CaZn2 in Imma; r2SCAN; energy above hull: 0.0 meV/atom; cohesive energy: 1.99 eV/atom; states at Fermi level: 0.46 per eV per atom; unenhanced Sommerfeld coefficient: 3.27 mJ/(mol K²); density: 4.59 g/cm³
InGaF₆ in R-3; PET-OMAD-S (machine-learned potential); mean linear thermal expansion coefficient at 300 K: 25.17 10⁻⁶/K; thermal expansion coefficient across the c axis at 300 K: 39.09 10⁻⁶/K; thermal expansion coefficient along the c axis at 300 K: -2.668 10⁻⁶/K; mean Grüneisen parameter at 300 K: 0.612; heat capacity at constant pressure at 300 K: 170.48 J/(mol K); entropy at 298.15 K: 197.20 J/(mol K)
AuVS₂ in R-3m, P = 15 GPa; PBEsol+DMFT; electronic heat capacity coefficient γ: 4.788 mJ/(mol K²)
CoNi₂, (001) film, roughly 12 Å in thickness, corresponding to a {111} face of the cubic parent; PBEsol+DMFT; electronic heat capacity coefficient γ: 83.67 mJ/(mol K²)
Sn₄As₃ in R-3m; r2SCAN; superconducting gap: 0.10 meV; London penetration depth: 48 nm; coherence length: 1200 nm; Sommerfeld coefficient with phonon enhancement: 7.2 mJ/(K² mol of formula units); states of both spins at Fermi level: 0.29 per eV per atom; plasma energy: 5.0 eV; vs measured: Sommerfeld coefficient 6.657 mJ/(mol K²) (in a structure assigned to a non-centrosymmetric group, from 0.37 to 2 K, by heat capacity, on a single crystal)
Sc₂Ti₂O₇ in C2/m; r2SCAN; isochoric heat capacity (50 K): 23 J/(mol K); isochoric heat capacity (100 K): 75 J/(mol K); isochoric heat capacity (200 K): 158 J/(mol K); isochoric heat capacity (298 K): 204 J/(mol K); isochoric heat capacity (600 K): 251 J/(mol K); isochoric heat capacity (1000 K): 265 J/(mol K)
Sr₈RuIr₃ in Pm-3m; PBEsol+DMFT; electronic heat capacity coefficient γ: 28.08 mJ/(mol K²)
Mg3CdSe4 in P-43m; PET-OMAD-S (machine-learned potential); mean linear thermal expansion coefficient at 300 K: 3.465 10⁻⁶/K; mean Grüneisen parameter at 300 K: 0.336; heat capacity at constant pressure at 300 K: 186.88 J/(mol K); entropy at 298.15 K: 294.64 J/(mol K)
La₂MgMnO₆ in R-3; r²SCAN+U; vibrational entropy (50 K): 14 J/(mol K); vibrational entropy (100 K): 51 J/(mol K); vibrational entropy (200 K): 132 J/(mol K); vibrational entropy (298 K): 202 J/(mol K); vibrational entropy (600 K): 353 J/(mol K); vibrational entropy (1000 K): 475 J/(mol K)
V₂MoAu in P4/nmm; r2SCAN; energy above hull: 44 meV/atom; cohesive energy: 4.70 eV/atom; states at Fermi level: 0.68 per eV per atom; unenhanced Sommerfeld coefficient: 6.40 mJ/(mol K²); density: 10.98 g/cm³; formation energy with spin-orbit coupling: -0.107 eV/atom
Ru2Rh in P-6m2; PBEsol+DMFT; electronic heat capacity coefficient γ: 7.530 mJ/(mol K²)
Co₄Ni₃Cu in P2/m; PBEsol+DMFT; electronic heat capacity coefficient γ: 142.24 mJ/(mol K²)
Zr₅Se₈ in Cm; r²SCAN+rVV10; energy above hull: 78 meV/atom; cohesive energy: 5.48 eV/atom; states at Fermi level: 0.45 per eV per atom; unenhanced Sommerfeld coefficient: 13.7 mJ/(mol K²); density: 5.89 g/cm³
(110) Co₄PtNi surface in Pmm2, 4.1 Å thick layer; PBEsol+DMFT; electronic heat capacity coefficient γ: 134.28 mJ/(mol K²)
La₄NiS₇ in C2/m; r2SCAN; energy above hull: 106 meV/atom; cohesive energy: 5.49 eV/atom; states at Fermi level: 0.10 per eV per atom; unenhanced Sommerfeld coefficient: 2.8 mJ/(mol K²); density: 4.71 g/cm³
BaAg₂Sn₂ in I4/mmm; r2SCAN; energy above hull: 0.0 meV/atom; cohesive energy: 3.29 eV/atom; states at Fermi level: 0.35 per eV per atom; unenhanced Sommerfeld coefficient: 4.15 mJ/(mol K²); density: 7.25 g/cm³; formation energy with spin-orbit coupling: -0.432 eV/atom; vs measured: density 7.47 g/cm³ (ThCr2Si2 type, X-ray density, X-ray diffraction)
Ni₂Mn₃O₈ in C2/m; PBEsol, quasi-harmonic to first order, at constant pressure, with the electrons' part, if any; heat capacity at constant pressure at 300 K by PBEsol: 239 J/(mol K)
Mn4CuAl5 in P4/mmm; r2SCAN; energy above hull: 1 meV/atom; cohesive energy: 3.78 eV/atom; states at Fermi level: 0.31 per eV per atom; unenhanced Sommerfeld coefficient: 7.3 mJ/(mol K²); density: 5.08 g/cm³
CoPtAl₂ in Fm-3m; r2SCAN; energy above hull: 0.0 meV/atom; cohesive energy: 5.23 eV/atom; states at Fermi level: 0.20 per eV per atom; unenhanced Sommerfeld coefficient: 1.88 mJ/(mol K²); density: 9.70 g/cm³; formation energy with spin-orbit coupling: -0.824 eV/atom
La₅Y₅Sc₂ in C2/m; r2SCAN; energy above hull: 68 meV/atom; cohesive energy: 3.96 eV/atom; states at Fermi level: 1.08 per eV per atom; unenhanced Sommerfeld coefficient: 30.5 mJ/(mol K²); density: 5.01 g/cm³
W₃Nb in Cmcm; PBEsol+DMFT; electronic heat capacity coefficient γ: 3.696 mJ/(mol K²)
B20 MnSi in P213; PBEsol+DMFT; electronic heat capacity coefficient γ: 13.106 mJ/(mol K²); vs measured: Sommerfeld coefficient 36.8 mJ/(mol K²) (B20, polycrystal, magnetically ordered state, zero field, relaxation calorimetry)
SnI2O6F2 in P21; r²SCAN+rVV10; isochoric heat capacity (50 K): 43 J/(mol K); isochoric heat capacity (100 K): 102 J/(mol K); isochoric heat capacity (200 K): 175 J/(mol K); isochoric heat capacity (298 K): 212 J/(mol K); isochoric heat capacity (600 K): 254 J/(mol K); isochoric heat capacity (1000 K): 266 J/(mol K)
Ta5B6 in Cmmm; r2SCAN; specific heat at 300 K: 0.208 J/(g K); electrons part of heat capacity: 2 J/(mol K)
MgCdGe₂P₄ in I-4; PBEsol; lowest optical phonon at the zone centre (negative if imaginary): 73.75 cm⁻¹; mean linear thermal expansion coefficient at 300 K: 4.312 10⁻⁶/K; mean Grüneisen parameter at 300 K: 0.552; heat capacity at constant pressure at 300 K: 176.56 J/(mol K); entropy at 298.15 K: 224.64 J/(mol K)
LaAsO3 in P21/m; r2SCAN; isochoric heat capacity (50 K): 22.5 J/(mol K); isochoric heat capacity (100 K): 51.5 J/(mol K); isochoric heat capacity (200 K): 83.5 J/(mol K); isochoric heat capacity (298 K): 99.5 J/(mol K); isochoric heat capacity (600 K): 117.0 J/(mol K); isochoric heat capacity (1000 K): 121.5 J/(mol K)
Ta₂Ti₂CN₃ in P3m1, cell parameters taken from Ta₂W₂CN₃; PBEsol+DMFT; electronic heat capacity coefficient γ: 20.768 mJ/(mol K²)
Mg₂AuBi in P4/mmm; r2SCAN; energy above hull: 97 meV/atom; cohesive energy: 2.63 eV/atom; states at Fermi level: 0.31 per eV per atom; unenhanced Sommerfeld coefficient: 2.88 mJ/(mol K²); density: 8.56 g/cm³; formation energy with spin-orbit coupling: -0.333 eV/atom
Ag6Zn6Sn in Immm; r2SCAN; energy above hull: 43 meV/atom; cohesive energy: 2.26 eV/atom; states at Fermi level: 0.25 per eV per atom; unenhanced Sommerfeld coefficient: 7.5 mJ/(mol K²); density: 8.92 g/cm³; formation energy with spin-orbit coupling: -0.002 eV/atom
PdCrSe4 in Imma; r2SCAN; energy above hull: 57 meV/atom; cohesive energy: 3.40 eV/atom; states at Fermi level: 0.42 per eV per atom; unenhanced Sommerfeld coefficient: 5.88 mJ/(mol K²); density: 6.02 g/cm³
Zr3RuLi2 in P4/mmm; PBEsol+DMFT; electronic heat capacity coefficient γ: 19.458 mJ/(mol K²)
Mn₂FeCoC₄ in I-4; PBEsol+DMFT; electronic heat capacity coefficient γ: 36.176 mJ/(mol K²)